{"compound": "quadruple perovskite CaCu3Mn4O12", "space_group": "Im-3", "method": "r2SCAN+U", "formation enthalpy [eV atom⁻¹]": -1.73}
{"compound": "CdHgZnSe3", "space_group": "Cm", "method": "PET-OMat-S (machine-learned potential)", "formation enthalpy [eV atom⁻¹]": -0.50}
{"compound": "Pd3InAl", "space_group": "P21/m, no. 11", "method": "DFT (r2SCAN)", "formation enthalpy [eV atom⁻¹]": -0.63}
{"compound": "Zr5RuFe4", "space_group": "P4/mmm, no. 123", "method": "DFT-PBEsol", "formation enthalpy [eV atom⁻¹]": -0.31}
{"compound": "Hf2NbVN4", "space_group": "P-1, no. 2", "system": "ordered P-1 structure with 60% unlike-atom pairs", "method": "DFT-PBEsol", "formation enthalpy [eV atom⁻¹]": -1.61}
{"compound": "CrFeSi", "space_group": "Cmmm, no. 65", "method": "DFT (r2SCAN)", "formation enthalpy [eV atom⁻¹]": -0.11}
{"compound": "C6H10O3", "space_group": "C2/c, no. 15", "method": "r2SCAN+rVV10", "formation enthalpy [eV atom⁻¹]": -0.45}
{"compound": "Y2PdCu3", "space_group": "Pmc21, no. 26", "system": "non-spin-polarized", "method": "DFT (r2SCAN)", "formation enthalpy [eV atom⁻¹]": -0.43}
{"compound": "TaBeB", "space_group": "P63/mmc, no. 194", "method": "DFT (r2SCAN)", "formation enthalpy [eV atom⁻¹]": -0.71}
{"compound": "Li3CeP2", "space_group": "P-3m1, no. 164", "method": "DFT (r2SCAN)", "formation enthalpy [eV atom⁻¹]": -1.14}
{"compound": "KHI2", "space_group": "C2/c, no. 15", "method": "r2SCAN+rVV10", "formation enthalpy [eV atom⁻¹]": -0.99}
{"compound": "KZn13", "space_group": "Fm-3c", "method": "DFT (r2SCAN)", "formation enthalpy [eV atom⁻¹]": -0.10}
{"compound": "Ta4Rh2C", "space_group": "Fd-3m, no. 227", "method": "DFT (r2SCAN)", "formation enthalpy [eV atom⁻¹]": -0.58}
{"compound": "Y2MgPd3", "space_group": "P-3m1, no. 164", "method": "DFT (r2SCAN)", "formation enthalpy [eV atom⁻¹]": -0.82}
{"compound": "Y3PN5", "space_group": "I4/mcm, no. 140", "method": "DFT (r2SCAN)", "formation enthalpy [eV atom⁻¹]": -1.46}
{"compound": "C14 HfMn2", "space_group": "P63/mmc", "method": "revPBE+D3", "formation enthalpy [eV atom⁻¹]": -0.29, "observed": "formation enthalpy = -60.9 kJ/mol, or -0.2104 eV/atom (powder, high-temperature direct synthesis calorimetry)"}